Calculated properties

crystal & space group & system & method & remark & result & measured \\
\hline
TiRh3 & Pm-3m, no. 221 & - & r2SCAN+rVV10 & - & calculated energy gap 0.00 eV & band gap = 0 eV (a metal, no gap) \\
BaSrTi2O6 (110) [perovskite (100)]/tetragonal PbTiO3 (100) junction & - & - & r2SCAN+rVV10 with HSE06 band edges & - & valence band lineup (film measured from the substrate) -0.91 eV; conduction band lineup (film measured from the substrate) -0.46 eV & - \\
YCuMo2O8 & P-1 & - & DFT-PBEsol & - & transverse acoustic velocity vT in polycrystalline form 2.896 km s⁻¹; θD^el 413.5 K & - \\
BaSc2Te4 & Pnma & Sc vacancy, site 4c at 0.06 0.25 0.39 & hybrid DFT (HSE06) & - & trap level Et − Ev (−3/−1) 0.42 eV; trap depth Ec − Et (−3/−1) 0.62 eV & - \\
V2Rh3Cu & P2/m, no. 10 & - & DFT (r2SCAN) & - & magnetic moment 0.00 μB/atom & - \\
Zn2Si2SbAs3 & C2 & electrons & HSE06 with spin–orbit coupling & - & highest power factor normalised by the relaxation time at 300 K 13 ×10¹⁰ W/(m K² s); highest power factor normalised by the relaxation time at 600 K 47 ×10¹⁰ W/(m K² s); highest power factor normalised by the relaxation time at 900 K 89 ×10¹⁰ W/(m K² s) & - \\
Sr2Pd4AgBi3 & P-4m2, no. 115 & - & r2SCAN+rVV10 & - & Sr-4d N(EF) per eV per Sr atom 0.39; Pd-4d N(EF) per eV per Pd atom 0.31; Ag-4d N(EF) per eV per Ag atom 0.046; Bi-6s N(EF) per eV per Bi atom 0.035; Bi-6p N(EF) per eV per Bi atom 0.58 & - \\
Ag3Cl8 & C2/m, no. 12 & - & r2SCAN+rVV10 & - & plasma frequency 0.29 eV; root-mean-square Fermi velocity 1.11 ×10⁵ m/s; product of electrical resistivity ρ and carrier mean free path λ 696 ×10⁻¹⁶ Ω m²; smallest principal plasma frequency 0.19 eV; maximum plasma energy ħω_p 0.36 eV; best-axis ρλ 484 ×10⁻¹⁶ Ω m² & - \\
Ba3As4 & Fdd2 & - & r2SCAN+rVV10 & - & stiffness matrix element C44 19.4 GPa; stiffness matrix element C55 16.5 GPa; stiffness matrix element C66 24.5 GPa & - \\
K12Al2O5 & F-43m, no. 216 & - & DFT (r2SCAN) & the magnetic order is undecided & magnetic moment 0.00 μB/atom & - \\
Sr6Si2NH & P21/c, no. 14 & - & hybrid DFT (HSE06) & - & calculated direct band gap 1.27 eV; calculated Eg^SOC 1.27 eV & - \\
C9H5ClFNO2S & P21/c, no. 14 & - & r2SCAN+rVV10 & - & ΔEf -0.25 eV atom⁻¹ & - \\
Cr3S4-type tricobalt tetraselenide & - & - & DFT (r2SCAN) & - & crystal density 6.92 g cm⁻³; energy above the lowest-energy combination of other phases 36 meV/atom; cohesive energy of the solid 3.77 eV atom⁻¹; density of states at the Fermi level 0.10 per eV per atom & Co3Se4 (bornhardtite, Fd-3m): density = 6.166 g/cm³ (calculated from X-ray cell) \\
MgZnSn & P63mc, no. 186 & - & DFT (r2SCAN) & - & average QTAIM atomic volume of Mg 7.4 Å^3; average QTAIM atomic volume of Zn 21.4 Å^3; average QTAIM atomic volume of Sn 34.6 Å^3 & - \\
Ag2MnGaSe4 & I-4, no. 82 & - & r2SCAN+rVV10 & - & bulk modulus B 58 GPa & - \\
ScMgNiPd & F-43m, no. 216 & - & DFT (r2SCAN) & - & stiffness matrix element C11 138 GPa; stiffness matrix element C12 95.1 GPa; stiffness matrix element C44 49.5 GPa & - \\
NbNi9Ge2 & P4/mmm, no. 123 & - & DFT (r2SCAN) & - & shear elastic modulus 96.6 GPa; tensile modulus 253 GPa; Poisson ratio (ν) 0.31; crystal density 9.32 g cm⁻³; bulk modulus 218 GPa; universal anisotropic index 0.29 & - \\
Fe10Ga5Sn & Immm, no. 71 & - & DFT (r2SCAN) & doubtful: it relaxed to a cell whose proportions differ from the given one's by over 8% & magnetic moment 1.64 μB/atom & - \\
TiTaNi2Al4 & Pmm2, no. 25 & - & hybrid DFT (HSE06) & - & cell volume per atom 14.3 Å³/atom & - \\
AcPtP & P63/mmc, no. 194 & - & DFT (r2SCAN) & - & DOS at the Fermi level (SOC included) 0.23 per eV per atom & - \\
(010) Cs2TlAs surface & Amm2, no. 38 & film 5.6 angstroms in thickness & hybrid DFT (HSE06) & - & ⟨dNN⟩ 3.151 Å; film thickness t from the outermost nuclear positions 4.969 Å; minimum nearest-neighbour distance 2.792 Å & - \\
BaAgSb & P63/mmc, no. 194 & - & r2SCAN+rVV10 & - & cell volume per atom 31.2 Å³/atom & volume = 30.99 Å³/atom (diffraction) \\
LiAgAl2Se3Te & P1 & - & DFT (r2SCAN) & - & mean clamped-ion dielectric constant 5.641; polarization-averaged long-wavelength refractive index 2.375 & - \\
crystalline HfZrN2 on amorphous Al2O3 with 4.5 O/nm² between them & - & - & r2SCAN with HSE06 band edges & a learned potential made the glass; doubtful & EF − Ev at the interface 4.068 eV & - \\